With r2SCAN, we obtain for HfZr$_2$TiN$_4$ (space group Pmmm) a volume of 11 Å³/atom. In experiments on SrTiO3 (I4/mcm), the volume is 11.84 Å³/atom (diffraction). With PBEsol, we obtain for tetragonal strontium titanium trioxide a volume of 12 Å³/atom. With PBEsol, we obtain for CsRbSe$_2$ (space group Pmc2$_1$) a volume of 34 Å³/atom. Experimentally, Lu2CoGa3 (P63/mmc) has a volume of 18.46 Å³/atom (diffraction). Calculations on Lu$_2$CoGa$_3$ (space group P$\bar{3}$m1) with r2SCAN yield a volume of 18 Å³/atom. Calculations on Sc2AsSe (space group C2/m) with PBEsol yield a volume of 20 Å³/atom. With TPSS, we obtain for MoSiC$_2$ (space group P$\bar{4}$m2) (under an applied pressure of 2.5 GPa) a volume of 12 Å³/atom. In experiments on Co3O4 (Fd-3m), the volume is 9.43 Å³/atom (296 K, diffraction). With r2SCAN, we obtain for spinel cobaltosic oxide a volume of 9 Å³/atom. Calculations on TaCoNi2 (space group Pmmn) with SevenNet-l3i5 (machine-learned potential) yield a volume of 12 Å³/atom. Calculations on MnFe$_2$Al$_3$ (space group P4/mmm) (under an applied pressure of 8 GPa) with HSE06 yield a volume of 12 Å³/atom. With r²SCAN+U+rVV10, we obtain for Ti3SIBr6 (space group P3m1) a volume of 28 Å³/atom. Calculations on Pb$_3$SnS$_2$Se$_2$ (space group Pmm2) (uniaxially strained by +1% along [100]) with PET-OMAD-S (machine-learned potential) yield a volume of 27 Å³/atom. Calculations on Ti$_4$TaC$_4$ (space group I4/m) with r2SCAN yield a volume of 11 Å³/atom.